Computed values

- monoclinic LiBiO2 (P21/m, No. 11): DD-r2SCANH calculated bandgap energy 3.92 eV
- Au2GaSn (Pmmn): DFT-r2SCAN calculated bandgap energy 0.00 eV
- trigonal HgZn2Te3 (P3m1, No. 156): DD-PBE0 calculated bandgap energy 0.77 eV
- scheelite-type ScVO4 (I41/a): DD-r2SCANH calculated bandgap energy 4.38 eV; vs observed: ScVO4 (I41/amd): optical gap = 3.49 eV (77 K, lowest band of the luminescence excitation spectrum)
- tetragonal BaPd4Ga8 (I4/mmm, No. 139): DFT-r2SCAN calculated bandgap energy 0.00 eV
- trigonal AgMnSbCl6 (P-31c, No. 163): r2SCAN+U+rVV10 calculated bandgap energy 2.97 eV
- In4Sn (C2/m): DFT-HSE06 calculated bandgap energy 0.00 eV
- triclinic C20H22N2O10 (P-1, No. 2): r2SCAN+rVV10 calculated bandgap energy 2.16 eV
- orthorhombic CsErZnSe3 (Cmcm, No. 63), structure relaxed with r2SCAN+rVV10: CAM-B3LYP (remark: 4f levels left out) calculated bandgap energy 5.76 eV; vs observed: optical gap = 2.56 eV (for the face normal to the 10.9 Å axis, at an unstated temperature, by optical absorption, on a single crystal)
- monoclinic ScBiSe3 (P21/m, No. 11): DFT-HSE06 calculated bandgap energy 1.58 eV
- SrCuF4 (I41/a): r2SCAN+U calculated bandgap energy 3.56 eV
- rhombohedral Ti (R-3m, No. 166): DFT-r2SCAN calculated bandgap energy 0.00 eV; vs observed: Ti (hexagonal): band gap = 0 eV (a metal, no gap)
- rhombohedral InSbO3 (R-3, No. 148): DFT-HSE06 calculated bandgap energy 4.22 eV
- tetragonal PdSe (P42/mbc, No. 135): r2SCANh calculated bandgap energy 0.86 eV; vs observed: PdSe (B34, P42/m): band gap = 0.2 eV (polycrystal, thermal gap, n-type)
- B2NAs (Cm): DFT-HSE06 calculated bandgap energy 0.00 eV
- hexagonal Hf2ZrCr3N6 (P-62m, No. 189): HSEsol calculated bandgap energy 0.00 eV
- Y3ScS6 (R-3): DFT-HSE06 calculated bandgap energy 3.50 eV
- tetragonal Ba3PtO4 (I4/mmm, No. 139): DFT-HSE06 calculated bandgap energy 3.07 eV
- monoclinic Rb2MgV3F12 (C2/m, No. 12): r2SCAN+U calculated bandgap energy 0.00 eV
- tetragonal EuB2C2 (I4/mcm, No. 140): DFT-HSE06 calculated bandgap energy 0.22 eV
- monoclinic Cs2Cd2SSe2 (C2/m, No. 12): DFT-HSE06 calculated bandgap energy 2.33 eV
- rhombohedral ordered Ga0.8Al0.2Sb (R3m, No. 160): GW (G0W0@r2SCAN) calculated bandgap energy 0.92 eV; vs observed: Ga0.8Al0.2Sb (alloy, F-43m): band gap = 0.94 eV (300 K, cast ingot, p-type 8.6e17 to 2.8e18 cm-3, optical)
- tetragonal Rb2CaMgSb2 (P-4m2, No. 115): r2SCANh calculated bandgap energy 2.04 eV
- B3P2Sb (P3m1): DFT-HSE06 calculated bandgap energy 0.85 eV
- ZrGeSb (P4/nmm), +2% uniaxial strain along [001]: DFT-HSE06 calculated bandgap energy 0.00 eV
- orthorhombic Na2CaZnAs2 (Pmc21, No. 26): DFT-HSE06 calculated bandgap energy 0.96 eV
- Cs2LiSbCl6 (Fm-3m), on the lattice of Cs2LiYCl6: MS2 calculated bandgap energy 3.15 eV
- Na2CdGeF8 (Cmmm): DFT-HSE06 calculated bandgap energy 6.32 eV
- monoclinic Pb2HgO2Cl2 (C2/m, No. 12), two-dimensional structure, layer number N = 1: HSE03 calculated bandgap energy 3.85 eV
- monoclinic K2CeI4Cl2 (C2/m, No. 12): DFT-HSE06 calculated bandgap energy 1.74 eV
- LiCaAlF6 (LiCAF): DFT-r2SCAN calculated bandgap energy 8.81 eV; vs observed: band gap = 12.65 eV (single crystal, synchrotron VUV reflection and luminescence excitation spectra)
- hexagonal NiCu15 (P-6m2, No. 187): DFT-r2SCAN calculated bandgap energy 0.00 eV